compound  symmetry  case  method  remark  result  experimental value
NbS (niobium sulfide)  P6̄m2, no. 187  under biaxial strain of -1% in the (101̄0) plane  r2SCAN+rVV10  -  volume per atom 15.3 Å^3/atom  unstrained NbS (P-6m2): volume 15.55 Å³/atom (diffraction)
Pr₂CoC (praseodymium cobalt carbide)  Cmcm, no. 63  -  DFT (r2SCAN)  4f moments left out; the magnetic order is undecided  magnetization M 0.22 μ_B/atom  -